Calculated properties

Q: What does r2SCAN give for Sr2Bi2O7 in Imma (+1% biaxial strain in the (010) plane, other dimensions held)?
A: The calculated minimum direct band gap is 0.906 eV.

Q: What does HISS give for ilmenite LiNbO<sub>3</sub> (shear strain of +1.5% between the [1-100] and [11-20] directions) (remark: without LO-TO splitting)?
A: The highest phonon wavenumber at q = 0 (without LO–TO splitting) is 833 cm-1.
When unstrained LiNbO3 (R-3) is measured, the highest zone-centre phonon is 738 cm⁻¹ (powder, Raman scattering).

Task: estimate the r2SCAN+rVV10 result for Cs3Ce2BiTe6 in C2/m.
Answer: mean atomic volume 41.6 Å³ per atom

Q: What does r2SCAN give for ordered Zr<sub>0.75</sub>Ti<sub>0.25</sub> in P6<sub>3</sub>/mmc?
A: The main component V<sub>zz</sub> of the EFG tensor at Zr is 4.49 ×10²¹ V/m², the electric field gradient asymmetry η at the zirconium nucleus is 0.35, the unsigned quadrupole coupling constant (QCC) of Zr is 19.1 MHz, the highest NQR transition frequency for Zr is 5.60 MHz, the main component V<sub>zz</sub> of the EFG tensor at Ti is 1.72 ×10²¹ V/m² and the electric field gradient asymmetry η at the titanium nucleus is 0.00.